DFT results

1. Aurivillius-phase Bi2W2O9 (Pbcn), self-trapped hole polaron: r2SCAN meta-GGA energy gain upon self-trapping 0.37 eV, trap level above the valence band edge 1.06 eV, lattice deformation energy 0.69 eV, activation energy for hopping 0.10 eV
2. TbMoO4Br (P-1): HSE06 hybrid DFT (remark: 4f levels left out) computed direct band gap 3.14 eV
3. Li8NpS6 (lithium neptunium sulfide) (R-3): r2SCAN meta-GGA NV (300 K) 6.9e+20 cm⁻³, energy separation to the next valence band of the same spin 0.00 eV, ΔE to VB top of opposite spin 0.68 eV
4. Na2Ti2As2O (I4/mmm): PBE+D3 spin moment at the Ti site 0.30 Bohr magnetons
5. CsMnBr3 (P63/mmc): rVV10 spin moment at the Mn site 4.34 Bohr magnetons [experiment: ordered moment = 3.5 μB (CsNiCl3 type, for Mn, 4.5 K)]
6. MgAl2Se4 (magnesium aluminum selenide) (R-3m): r²SCAN+rVV10 electron effective mass mn* (density of states) 0.21 m₀, conduction-band effective DOS at room temperature 2.5e+18 cm⁻³, spacing of the two lowest CBs 0.41 eV, hole mass 2.2 m₀, hole density-of-states effective mass 5.3 m₀, NV (300 K) 3.1e+20 cm⁻³
7. intermetallic Ca3AgIn12 (P4/mmm): r2SCAN meta-GGA interband contribution to ε2 at 3 eV 6.1, interband contribution to ε2 at 5 eV 3.5
8. Pb6S2TeSe3 (Amm2): TASK me* 0.24 m₀
9. Zr2Ni2AlSb (zirconium nickel aluminum antimonide) (I-42d): r²SCAN+SOC (remark: The undoped crystal's own electrons and holes change the coefficient by 10 μV/K or more up to 10¹⁹ per cm³ at 600 K and up to 10²⁰ at 900 K, and the second set's often at heavier doping and lower temperature too. Those values, of which some even have their sign reversed, hang on the gap, and on giving electrons and holes the same relaxation time. HSE06 gives these bands a gap of 0.71 eV) a-axis electrical conductivity per relaxation time σ/τ of the undoped material at 600 K 0.028 ×10¹⁸ per Ω m s, a-axis electrical conductivity per relaxation time σ/τ of the undoped material at 900 K 0.46 ×10¹⁸ per Ω m s, σc/τ (undoped, 600 K) 0.022 ×10¹⁸ per Ω m s, σc/τ (undoped, 900 K) 0.38 ×10¹⁸ per Ω m s
10. YSiF7 (P21): r2SCAN meta-GGA Ps 15.7 μC/cm², switching energy barrier ΔE (upper limit) 11.8 meV per atom, polar double-well depth (upper bound) 11.8 meV per atom, upper bound on the ideal switching field 14.9 MV/cm, E_nonpolar − E_polar 11.8 meV per atom
11. Cs2KIrF6 (cesium potassium iridium fluoride) (Fm-3m): r²SCAN shifted to the HSE06 gap+SOC long-wavelength refractive index 1.56, ε∞ 2.43, refractive index at 589 nm 1.57, Abbe's number 78, energy at which direct absorption first reaches 1 per micrometre 7.36 eV, computed absorption onset relative to the band gap 2.98 eV
12. SnSi5C6 (Pmm2): DD-PBE0 computed minimum vertical band gap 1.795 eV
13. KAgZrF6 (P312): HSE06 hybrid DFT computed VBM–CBM gap 5.41 eV
14. intermetallic Co4PtGa5 (P4/mmm): r2SCAN meta-GGA formation energy per atom -0.24 eV per atom
15. SrHfSi3O9 (P-6c2): r2SCAN meta-GGA main Raman peak position 580 1/cm, area percentage of the strongest Raman peak 13, Raman efficiency dS/dΩ of the most intense line 13 ×10⁻⁹ per cm per sr, combined scattering efficiency of all Raman-active modes 100 ×10⁻⁹ per cm per sr, average electronic contribution to the dielectric constant 2.78
16. Y3MgPd2 (P4/mmm): r2SCAN meta-GGA density of electronic states at εF 0.71 per eV per atom
17. intermetallic CaNi3Cu2 (P6/mmm): r2SCAN meta-GGA formation energy per atom -0.09 eV per atom
18. Cu2Sc2Ge4O13 (P21/m): r²SCAN+U mean net atomic charge of Cu from Bader analysis 1.26 e, mean net atomic charge of Sc from Bader analysis 2.16 e, mean net atomic charge of Ge from Bader analysis 2.50 e, mean net atomic charge of O from Bader analysis -1.30 e
19. yavapaiite-type BaGe(PO4)2 (C2/m), at 300 K: r2SCAN meta-GGA lattice thermal conductivity along the a axis within a single 100 nm grain 2.4 W m-1 K-1, κL along b in a single 100 nm grain 4.3 W m-1 K-1, c-axis κph within one 100 nm crystallite 1.7 W m-1 K-1
20. intermetallic TiCuGaAl (Pmmm), same cell size and shape as HfCuGaAl: PET-MAD-S 1.6 (machine-learned potential) (remark: without LO-TO splitting) highest phonon wavenumber at q = 0 (without LO–TO splitting) 307 1/cm
21. Ti2O3 (titanium oxide) (Immm): r²SCAN+U compression modulus 186 GPa [experiment: Ti2O3 (α-Al2O3 type, R-3c): bulk modulus = 207.29 GPa (300 K, adiabatic, Hill average of single-crystal constants, ultrasonic pulse)]
22. WPN3 (P-6m2): r²SCAN+rVV10 formation energy per atom -0.44 eV per atom
23. C12H12ClCuN4O4S4 (P-1): r²SCAN+rVV10 N 2p electron count per atom (filled states) 3.7, mean energy of the filled nitrogen 2p states measured from the valence band edge -4.97 eV, H 1s electron count per atom (filled states) 0.6, mean energy of the filled hydrogen 1s states measured from the valence band edge -5.68 eV, S 3p electron count per atom (filled states) 3.7, mean energy of the filled sulfur 3p states measured from the valence band edge -3.54 eV
24. intermetallic SrMgPdSn2 (I-4m2): r2SCAN meta-GGA nearest-neighbour Mg–Sn distance 2.78 Å, nearest-neighbour Pd–Sn distance 2.78 Å, nearest-neighbour Sr–Sn distance 3.52 Å
25. intermetallic CaMg2Ni9 (R-3m): r2SCAN meta-GGA average Bader volume of Ca 11.8 Å3, average Bader volume of Mg 5.8 Å3, average Bader volume of Ni 14.8 Å3
26. Ba2ZnMoO6 (Fm-3m), Mo vacancy, in the growth that favours it most: r²SCAN with HSE06 band edges E_f(q = -6, EF = E_VBM) 19.66 eV
27. Rb2Ga2Se3 (rubidium gallium selenide) (C2/m): r²SCAN+rVV10 distance to the convex hull 11 meV per atom, cohesive energy 3.33 eV per atom, crystallographic density Dx 4.41 g cm⁻³
28. GeTiO4 (Cc), under biaxial strain of +2% in the (100) plane, other dimensions fixed: SevenNet-0 (machine-learned potential) lowest zone-center optical phonon frequency (negative if imaginary) 10.24 1/cm
29. spinel Er2CdS4: LAK atomic volume 25.5 Å^3/atom [experiment: volume = 24.42 Å³/atom (diffraction)]
30. Pb3O4 (lead oxide) (Pbam): r2SCAN meta-GGA (remark: doubtful: two programs disagree under PBEsol) lattice parameter along the a axis 6.908 Å
31. Co2ZrSiGe (Cmmm), (1+1) SL: PBEsol+DMFT maximum dynamically screened moment of a d shell in the paramagnetic state 0.163 Bohr magnetons, maximum short-time (τ = 0) d-shell moment 1.373 Bohr magnetons, quasiparticle mass renormalisation 1.270
32. Mn3FeAl4 (P4/mmm): DFT-LDA average DOS within approximately ±0.2 eV of the Fermi level 0.846 states/eV per atom, spin polarization near the Fermi level -54.74 %, maximum atom-resolved spin moment 1.910 Bohr magnetons